First-principles data

At the r2SCAN with HSE06 band edges level, a Mg-on-Ag antisite defect in Ag<sub>2</sub>MgSiS<sub>4</sub> (#82) (position 2a, x/a = 0, y/b = 0, z/c = 0) shows a (0/+) donor level above the valence band of 2.87 eV and a donor ionization energy (0/+) of 0.06 eV.
According to r2SCAN+rVV10 with HSE06 band edges, a Pm atom occupying an Ag lattice site in Ag<sub>3</sub>NbSe<sub>2</sub>S<sub>2</sub> (#35) (Wyckoff position 4c at (0.25, 0.25, 0.5), growth conditions giving the defect its lowest formation energy) (remark: further charges may be stable) has a defect formation energy ΔH<sub>D</sub>,q (q = +2, E<sub>F</sub> = E<sub>V</sub>) of 1.74 eV, a defect formation energy ΔH<sub>D</sub>,q (q = +1, E<sub>F</sub> = E<sub>V</sub>) of 2.28 eV and a defect formation energy ΔH<sub>D</sub>,q (q = 0, E<sub>F</sub> = E<sub>V</sub>) of 3.54 eV.
At the r2SCAN level, Sc12MoC7 (R-3) shows a L* of 70, a colour parameter a* of -1, a CIELAB b* of 8 and a CIELAB chroma C* of 8.
At the r2SCAN level, SrMg<sub>4</sub>O<sub>5</sub> (#11) shows a calculated density of 3.91 g/cm3, a ΔE vs. competing phases of 79 meV/atom and a cohesion energy of 5.18 eV/atom.
According to PET-OMat-S (machine-learned potential), δ-AuSn (#194) (biaxially strained by -1.2% in the (0001) plane) has a mean atomic volume of 23.5 Å^3/atom. Measurements on unstrained AuSn (P63/mmc) find a volume of 22.35 Å³/atom (diffraction).
At the r2SCAN level, CaHg4F10 (I4/m) shows an E_above_hull of 0.0 meV/atom, a cohesion energy of 2.99 eV/atom, a calculated density of 8.12 g/cm3 and a ΔH<sub>f</sub> (incl. SOC) of -2.121 eV/atom.
According to rev-vdW-DF2, HfZrSn<sub>2</sub>Se<sub>8</sub> (#119) has a heat of formation of -0.60 eV/atom.
According to r2SCAN, PtCu3 (Pm-3m) (+2.4% biaxial strain in the (001) plane) has a lowest optical-branch frequency at the BZ center (negative for an imaginary mode) of 125.8 cm^-1.
According to r2SCAN, HfZr<sub>4</sub>N<sub>6</sub> (#63) has a magnetic moment of 0.00 Bohr magnetons per atom.
At the PBEsol level, InAlP2 (P3m1) (-2.25% uniaxial strain along [0001], other dimensions held) shows an E<sub>strain</sub> of 5.657 meV/atom and an applied uniaxial stress (σ > 0 for tension) of -3.559 GPa.
According to r2SCAN, Cu<sub>2</sub>MgTiSe<sub>4</sub> (#121) has a largest thickness-shear coupling k² of 0.3 %, a maximum e<sub>31</sub>,f of a clamped film of 0.18 C/m² and a maximum energy harvesting figure of merit of 0.26 GPa.
According to r2SCAN, K<sub>9</sub>Sm<sub>3</sub>Si<sub>12</sub>O<sub>32</sub>F<sub>2</sub> (#2) has a conduction-band density-of-states effective mass of 0.53 m0, an effective conduction band density of states (300 K) of 9.6e+18 cm⁻³, an energy separation between the two lowest conduction bands of 1.11 eV, a hole effective mass of 7.8 m0, a density-of-states mass m<sub>d</sub>* for holes of 8.3 m0 and an effective density of states in the valence band at 300 K of 6e+20 cm⁻³.
According to r2SCAN, Mg<sub>2</sub>In<sub>6</sub>Bi (#12) has a ρλ along the worst axis of 15.2 ×10⁻¹⁶ Ω m².
At the r2SCAN+U level, ZnNiAlO4 (C2/c) shows a number of 3d electrons per zinc atom in filled states of 9.9, an occupied Zn 3d band center relative to the valence band maximum of -4.98 eV, a number of 3p electrons per aluminum atom in filled states of 0.6, an occupied Al 3p band center relative to the valence band maximum of -4.99 eV, a number of 3d electrons per nickel atom in filled states of 8.1 and an occupied Ni 3d band center relative to the valence band maximum of -3.57 eV.
At the r2SCAN+rVV10 level, PdSe<sub>6</sub>Br<sub>2</sub> (#2) shows a C24 of -5.9 GPa, a C25 of -3.1 GPa, a C26 of 3.6 GPa, a C34 of -14.1 GPa, a C35 of -7.8 GPa and a C36 of -0.1 GPa.
According to HSE06, Zr<sub>3</sub>Mo (#71) has a lowest optical-branch frequency at the BZ center (negative for an imaginary mode) of -34.69 cm^-1.